1. GdFeC₂ (Amm2): DFT-r2SCAN mean Gd Bader volume 15.9 Å^3, mean Fe Bader volume 12.6 Å^3, mean C Bader volume 11.3 Å^3
2. NpBr₃F (Ima2): r2SCAN+rVV10 nearest-neighbour bond length d(Np–F) 2.02 Å, nearest-neighbour bond length d(Np–Br) 2.77 Å
3. Ti₃Si (P4₂/n): DFT-r2SCAN relative area of the {001} form in the equilibrium morphology 1.8 %
4. Rb₄InHf₃SbO₁₂ (P3m1): DFT-PBEsol ΔEf -2.43 eV per atom
5. ThCr2Si2-type BaRu₂As₂ (I4/mmm), Al at infinite dilution: DFT-r2SCAN (remark: it replaces As) enthalpy of solution at saturation 1.46 eV, ΔV on adding the solute 2.7 Å³ per solute atom
6. Co₃B (Pnma): DFT-r2SCAN atomic volume 9.2 Å3/atom [measured: volume 9.54 Å³/atom (diffraction)]
7. BaMn₂P₂ (I4/mmm): r2SCAN+D4 polycrystalline shear modulus G 37.7 GPa, isotropic modulus of elasticity E 92.4 GPa, isotropic transverse contraction ratio 0.226, C11 128 GPa, C12 15.4 GPa, C13 32.0 GPa
8. KCdNpCl₆ (P3̄1c): r2SCAN+U neptunium site moment 3.71 μ_B
9. In₄Se₃ (Pnnm), applied [010]–[001] shear of +3.6%: DFT-HSE06 average nearest-neighbor distance 2.713 Å, minimum first-shell distance around In 2.637 Å, d_max from In to its first coordination shell 3.575 Å
10. Ge₀.₃As₀.₃₉Se₀.₃₁ glass: r2SCAN+rVV10 (remark: a learned potential made the glass) harmonic specific heat at 500 K 0.323 J g⁻¹ K⁻¹, harmonic specific heat at 600 K 0.326 J g⁻¹ K⁻¹
11. ordered Ge₀.₅Si₀.₅O₂ (C222₁): DFT-HSE06 calculated smallest valence-to-conduction band separation at the same k-point 6.43 eV
12. Pd₂ZrIn(111) (Fm3̄m), outermost layer In, subsurface Pd: DFT-r2SCAN work function φ 4.08 eV